Calculated properties

compound	space group	system	method	remark	result	experiment
fluorite-type PtGa2	Fm-3m	-	PBEsol	-	bulk elastic modulus 130 GPa	-
KNdPdO3	C2/m	-	r2SCAN	-	average O 1s screening shift 0.99 eV	-
K3NbWO7	Cm	-	r2SCAN	-	ΔHf -2.5 eV/atom	-
orthorhombic Sn2SbTe2	Immm, no. 71	-	r2SCAN	-	volume per atom 32 Å3/atom	-
trigonal ordered HfS0.5SeTe0.5	P3m1, no. 156	-	PBE+D3(BJ)	-	bulk elastic modulus 33 GPa	-
cubic NaLiS	F-43m, no. 216	-	PBEsol	-	mass density 1.768 g/cm3; mean nearest-neighbour (NN) spacing 2.664 angstrom; average distance from Li to its 4 nearest neighbors 2.664 angstrom; average distance from Na to its 4 nearest neighbors 2.664 angstrom	-
trigonal K3TmV2O8	P-3m1, no. 164	-	r2SCAN	-	total (electronic + ionic) dielectric constant 14	-
HfNbN2	P-6m2	-	PBEsol	-	bulk elastic modulus 292 GPa	-
triclinic potassium dimolybdate	P-1, no. 2	-	r2SCAN with independent particles and HSE06's gap, at long wavelengths	-	static birefringence Δn (IPA) 0.114; independent-particle refractive index in the long-wavelength limit 1.92	-
FeSiO4	I-4	-	r2SCAN+U	-	ΔHf -2.0 eV/atom	-
tetragonal RbFe2As2	I4/mmm, no. 139	-	PBEsol	-	ΔHf -0.3 eV/atom	-
orthorhombic Zn2AsN3	Cmc21, no. 36	-	HSE06	-	theoretical Eg (direct) 3.18 eV; mass density 5.95 g/cm3	-
GaP doped to 10^17.6 cm⁻³ with magnesium, grown at 720 °C in 10^−1 bar of hydrogen with the anion chemical potential a fraction 1 of the way from the anion-poor to the anion-rich limit, and subsequently annealed at 550 °C	-	-	VASP (PBEsol with hybrid band edges)	-	log₁₀ of the valence-band hole concentration in cm⁻³ 17.12; acceptor level above the valence band maximum 0.0392 eV; chemical potential excess over saturation 0.471 eV	-
rock-salt ScP	Fm-3m	-	vdW-DF-C09	-	volume per atom 18 Å3/atom	volume 18.74 Å³/atom (diffraction)
tetragonal lutetium oxyfluoride	P4/nmm, no. 129	-	rev-vdW-DF2	-	ΔHf -3.9 eV/atom	-
monoclinic ordered BiSbS1.5Te1.5	Cm, no. 8	sheet, 1 layer	PBE+D3(BJ)	-	energy of cleavage 0.4 J/m^2	-
tetragonal Os2Al3	I4/mmm, no. 139	-	LDA	-	volume per atom 13 Å3/atom	-
BaLa2ZrO6	P21/c	-3% uniaxial strain along [010]	PBEsol	-	E_strain 2.362 meV/atom; uniaxial stress σ (positive in tension) -1.366 GPa	-
hexagonal Ti2CO	P63/mmc, no. 194	-	r2SCAN	-	ΔHf -1.9 eV/atom	-
Be2C	Fm-3m	-0.8% biaxial strain in the (001) plane	PBE	-	volume per atom 7 Å3/atom	unstrained Be2C (Fm-3m): volume 6.77 Å³/atom (diffraction)
GaSb (dopant: Cd, doping density: 10^19/cm³, growth: 400 °C at anion share 0.8)	-	-	HSE (33% exact exchange) defect energies in mass action	-	log₁₀ of the valence-band hole concentration in cm⁻³ 19.00; log10 of the compensating charge density in e/cm³ 12.99; chemical potential excess over saturation -0.161 eV	-
cubic Cu3Pt	Fm-3m, no. 225	-	r2SCAN	-	mass density 12.74 g/cm3; mean nearest-neighbour (NN) spacing 2.537 angstrom; lattice parameter a 5.859 angstrom; average Pt-site bond length (8 nearest neighbors) 2.537 angstrom	-
brucite-type cobaltous hydroxide	-	-	r2SCAN	the magnetic order is undecided	maximum atomic magnetic moment μ_max 2.59 Bohr magnetons; magnetisation μ0M 0.00 T	-
tetragonal Sr2NiRhO6	I4/m, no. 87	-	r2SCAN+U	-	mass density 5.99 g/cm3; decomposition energy (negative if stable) -2 meV/atom	-